Calculated properties

Compound; Symmetry; Case; expt.; Method; Remark; Result
HgPuP2O8; C2/m; -; -; r2SCAN; -; calculated smallest direct band-gap energy Eg,dir 1.28 eV
La3Mg4Si4 (lanthanum magnesium silicide); Immm; (121) surface; -; r2SCAN; -; WF 3.38 eV
Ni3Sn2Sb; Cmcm; -; -; r2SCAN; -; atomic volume 17.0 Å3/atom
CsBe4P3; P4/mmm; +2% uniaxial strain along [100]; -; QSGW; -; calculated minimum direct band gap 1.695 eV
Ti7As2S2; Imm2; -; -; r2SCAN; -; "3d-projected electron count per Ti site in the occupied bands 3.1; centre of gravity of the occupied Ti 3d states with respect to the Fermi energy -1.77 eV; 4s-projected electron count per As site in the occupied bands 1.5; centre of gravity of the occupied As 4s states with respect to the Fermi energy -11.85 eV; 4p-projected electron count per As site in the occupied bands 3.9; centre of gravity of the occupied As 4p states with respect to the Fermi energy -3.91 eV"
NiFe2O4 (nickel iron oxide); C2/m; -; -; LDA+U, by the generalised Bloch theorem; -; "E(lowest collinear) − E(spin spiral) via the generalized Bloch theorem 9.6 meV per magnetic atom; spin-spiral period length 2π/q via the generalized Bloch theorem (GBT) 21 angstrom"
Ba3CoC4; C2/m; -; -; r2SCAN; -; "Co-site Vzz -18.2 ×10²¹ V/m²; Co-site field-gradient asymmetry parameter 0.23; magnitude of e²qQ/h at the Co site 184 MHz; highest nuclear quadrupole resonance frequency of cobalt 39.3 MHz"
Na3CuO3 (sodium copper oxide); P42/mnm; -; Na3CuO3 (Cmce): volume = 12.85 Å³/atom (diffraction); r2SCAN; -; atomic volume 13.2 Å3/atom
HfZrO4 (hafnium zirconium oxide); P-4m2; -; -; r2SCAN; -; "compressive thermal stress along a per unit temperature rise in a fixed cell at 300 K 6.4 MPa/K; thermal pressure slope ∂Pth/∂T along b at 300 K 6.4 MPa/K; temperature derivative of thermal pressure in the c direction at 300 K 5.4 MPa/K"
KNa4FeO4 (potassium sodium iron oxide); Pbca; -; -; r²SCAN+U; -; "electron effective mass me* along the a direction 0.52 m0; electron effective mass me* along the c direction 0.53 m0; effective electron mass in the b direction 0.54 m0"
In2S3 (indium sulfide); Cmc21; at 300 kelvin; -; r²SCAN+rVV10; -; "frequency at 50% cumulative lattice thermal conductivity for 100 nm grains 51 cm^-1; frequency at 90% cumulative lattice thermal conductivity for 100 nm grains 100 cm^-1"
Sr4P2O(101)/SnO2(100) heterojunction, lattice match 2; -; -; -; r²SCAN+rVV10 with HSE06 band edges; -; "VBO (film relative to the substrate) 2.98 eV; CBO (film relative to the substrate) 2.04 eV"
monolayer MoSSe (S side down) on Ir(100); -; -; -; r²SCAN+rVV10; -; "energy per unit area to separate the interface into unrelaxed slabs 1.945 J/m²; vertical separation dz at the interface 2.201 angstrom; contact work function 5.746 eV; shift of the vacuum level caused by the 2D overlayer -1.393 eV"
Hg2AgBS4; Pmn21; N_S, lattice site 2a (0 0.08 0.61), growth environment most favourable for its incorporation; -; r²SCAN with HSE06 band edges; -; formation energy for EF in the middle of the band gap 3.70 eV
glassy Si0.94B0.06Ox; -; -; -; r²SCAN+rVV10; a learned potential made the glass; "average BEC of B 2.21 e; average BEC of O -1.60 e; average BEC of Si 3.20 e"
SrNb6Sn6; P6/mmm; -; -; r2SCAN; -; "average QTAIM charge of Sr 1.25 e; average QTAIM charge of Nb 0.50 e; average QTAIM charge of Sn -0.70 e"
LiTiPtIn intermetallic; F-43m; -; -; PBEsol; -; "min. optical phonon freq. at Γ (imag. as negative) 161.4 cm^-1; ⟨ε∞⟩ 21.45; mean κ_lat (T = 300 K) 8.257 W m⁻¹ K⁻¹; average κL at 300 K (isotopically pure) 8.330 W m⁻¹ K⁻¹; long-wavelength refractive index n∞ averaged over polarisation directions 4.631; birefringence n∥ − n⊥ relative to the optic axis 0.000"
Ba3BiP (barium bismuth phosphide); Pnma; -; -; r²SCAN+rVV10; -; "average QTAIM charge of Ba 1.27 e; average QTAIM charge of Bi -1.87 e; average QTAIM charge of P -1.94 e"
SrMgSn2; Pnma; -; -; r2SCAN; -; "magnitude of e²qQ/h at the Mg site 3.02 MHz; highest nuclear quadrupole resonance frequency of magnesium 0.882 MHz"
Hf2TiNi2Pd2As4; Pm; -; -; r2SCAN; -; "5d-projected electron count per Hf site in the occupied bands 3.1; centre of gravity of the occupied Hf 5d states with respect to the Fermi energy -3.26 eV; 3d-projected electron count per Ti site in the occupied bands 3.0; centre of gravity of the occupied Ti 3d states with respect to the Fermi energy -2.30 eV; 3d-projected electron count per Ni site in the occupied bands 8.9; centre of gravity of the occupied Ni 3d states with respect to the Fermi energy -2.04 eV"
glassy Si0.79Mg0.21Ox; -; -; -; a learned potential; -; "mass density (ρ) 2.325 g/cc; atomic density (N) 69.843 atoms/nm³; average cation coordination number 4.115"
glassy Zr0.86Ba0.14Ox; -; -; -; r²SCAN+rVV10; a learned potential made the glass; "300 K min. thermal conductivity (Cahill-Pohl) 0.94 W m⁻¹ K⁻¹; high-temperature amorphous limit of thermal conductivity (Cahill–Pohl) 1.1 W m⁻¹ K⁻¹; longitudinal wave velocity 5.47 km s⁻¹; transverse speed of sound 2.79 km s⁻¹"
C28H18N4O4S4; P-1; -; -; r²SCAN+rVV10; -; "nearest-neighbour bond length d(C–H) 1.08 angstrom; nearest-neighbour bond length d(C–N) 1.15 angstrom; NN C–C separation 1.34 angstrom; nearest-neighbour bond length d(C–O) 1.36 angstrom; nearest-neighbour bond length d(C–S) 1.75 angstrom"
eulytite-type Bi4Ge3O12; -; -; band gap = 4.1 eV (eulytite, 298 K, approximate); r²SCAN0; -; calculated band gap 6.16 eV